Calculated properties

We ran HSE06@PBE on Mg₂AsI [R3m] (-3% uniaxial strain along [11-20]) and found that its calculated band gap is 1.37 eV.
We ran AM05 on caesium auride [Pm3̄m] (+2.4% biaxial strain in the (110) plane, other dimensions held) and found that its calculated band gap is 0.84 eV. Experimentally, unstrained CsAu (Pm-3m) has an optical gap of 2.5 eV (strong excitonic absorption threshold, weaker absorption at lower energies, optical absorption).
We ran PBEsol on VW₂N₃ [P6̄m2] and found that its lowest optical phonon at the zone centre (negative if imaginary) is 106.3 cm⁻¹, its resistivity from phonons at 300 K (along c) is 19.89 μΩ cm, its electron-phonon coupling constant λ is 0.755 and its electrons' mean free path at 300 K is 3.875 nm.
We ran r2SCAN+U on MnMg₂O₃ [I4/mmm] and found that its largest atomic moment is 4.18 μB, its magnetisation is 0.00 T and its lead of parallel spins over the best other order is -61 meV per magnetic atom.
We ran r2SCAN on Cu₂BaSeS [I4mm] and found that its density is 6.14 g/cm³, its energy above competing phases is 31 meV/atom and its cohesive energy is 4.13 eV/atom.
When OsTiCrO₆ [P4₂nm] is calculated with r2SCAN+U, the volume is 10.5 Å³ per atom.
When BaMg4GeSb2 [R-3m] is calculated with HSEsol, the magnetic moment is 0.00 μB per atom.
When Ba₃CN₃ [P6₃/m] is calculated with r2SCAN+rVV10, the spin polarisation of the current, negative for the minority spin is 0.0 %, the root-mean-square Fermi velocity is 2.93 10⁵ m/s, the lowest plasma frequency of any direction is 0.37 eV, the resistivity times mean free path is 110.1 10⁻¹⁶ Ω m², the resistivity times mean free path, along the best axis is 40.7 10⁻¹⁶ Ω m² and the resistivity times mean free path, along the worst axis is 742.9 10⁻¹⁶ Ω m².
We ran r2SCAN+U on MnCd₂O₄ [I4₁/amd] and found that its formation energy is -1.34 eV per atom.
When PbCuO₄H₄ [P1] is calculated with r2SCAN (remark: the magnetic order is undecided), the largest atomic moment is 0.66 μB, the magnetisation is 0.11 T and the lead of parallel spins over the best other order is 0.0 meV per magnetic atom.
We ran HSE06 on Sn₂Cs₄Te₇ [C2/c] and found that its calculated band gap is 1.94 eV.
When BiRbS₂ [R3̄m] is calculated with PBE, the density is 5.05 g/cm³, the energy above competing phases is -59 meV/atom and the cohesive energy is 3.14 eV/atom.
We ran r2SCAN+rVV10 on NiMn₂Sb [P4/nmm] and found that its volume is 14.6 Å³ per atom.
We ran r2SCAN on MgTi₂O₁₀As₂ [P2₁/c] and found that its density is 3.81 g/cm³, its energy above competing phases is 14 meV/atom and its cohesive energy is 5.37 eV/atom.
When V₂CrGaO₆ [R3] (start: r²SCAN) is calculated with spin-polarised G0W0@r2SCAN (with PBEsol+U's spin-orbit coupling added), the splitting of the conduction edge between the spins by G0W0 from r2SCAN with spin-orbit coupling is 1.34 eV and the margin from the conduction edge up to the lowest empty d level by G0W0 from r2SCAN with spin-orbit coupling is 0.00 eV.
When MnRaO₂ [Cmce] is calculated with r2SCAN+U, the density is 7.37 g/cm³ and the energy above competing phases is 26 meV/atom.
We ran linear response in PBEsol on In₈IrYb₂ [P4/mmm] and found that its electron-phonon coupling λ is 0.23.
We ran GW (G0W0@PBE) on GeSi₃O₈ [Immm] and found that its calculated band gap is 5.98 eV.
We ran PBE on Mn₃Rb₂F₁₂ [C2/m] and found that its formation energy is -2.50 eV per atom.
We ran PBEsol on hcp lutecium and found that its bulk modulus is 51 GPa. Experiment gives Lu (P63/mmc) a bulk modulus of 47.6 GPa (CRC handbook value).
When NiFeYGeSi [Imm2] (double counting: fixed, kelvin: 600) is calculated with PBEsol+DMFT at 600 K with a fixed double counting, paramagnetic, the paramagnet's gap by DMFT is 0.0 eV, the mass enhancement by DMFT is 1.9, the electronic heat capacity coefficient γ by DMFT, per formula unit is 19.8 mJ/(mol K²), the paramagnet's largest lasting local moment along one axis by DMFT is 0.9 μB and the largest instantaneous local moment along one axis by DMFT is 1.90 μB.
When PdOs₄Hf₅ [P4/mmm] is calculated with PBE, the calculated band gap is 0.00 eV.
When SiZrCN [P4/mmm] is calculated with PBE, the calculated band gap is 0.00 eV.
We ran r2SCAN on BiAlRb₂H₂ [Imm2] and found that its volume is 27.3 Å³ per atom.
We ran vdW-DF-cx on Tl₃SeF [R3̄] and found that its volume is 28.6 Å³ per atom.
When a 2D form of Cd₂PCl [P3m1] (3 layers) is calculated with PBEsol+D3, the cleavage energy is 0.47 J/m².
We ran r2SCAN on LaSiH [Cmcm] and found that its density is 5.12 g/cm³, its energy above competing phases is -79 meV/atom, its cohesive energy is 4.46 eV/atom and its states at Fermi level is 0.15 per eV per atom.
When Mn₂CsAsS [Cmmm] is calculated with r2SCAN+rVV10, the density is 4.65 g/cm³, the energy above competing phases is -37 meV/atom and the cohesive energy is 3.74 eV/atom.
We ran PBEsol on Ti₃WC₄ [R3̄m] (+0.8% biaxial strain in the (10-10) plane) and found that its calculated band gap is 0.00 eV.
When nitrate of soda [R3m] is calculated with r2SCAN (remark: without LO-TO splitting), the highest zone-center phonon is 1383 cm⁻¹. As measured, NaNO3 (R-3c) has a highest zone-centre phonon of 1384 cm⁻¹ (powder, film, micro-Raman).
When Cr2BeP [P21/m] (no spin) is calculated with r2SCAN, the volume is 10.3 Å³ per atom.
We ran r2SCAN+rVV10 on indium oxide fluoride [Pmn2₁] and found that its density is 6.15 g/cm³, its energy above competing phases is 84 meV/atom and its cohesive energy is 4.40 eV/atom. Measurements on InOF (Fddd) find a density of 6.6 g/cm³.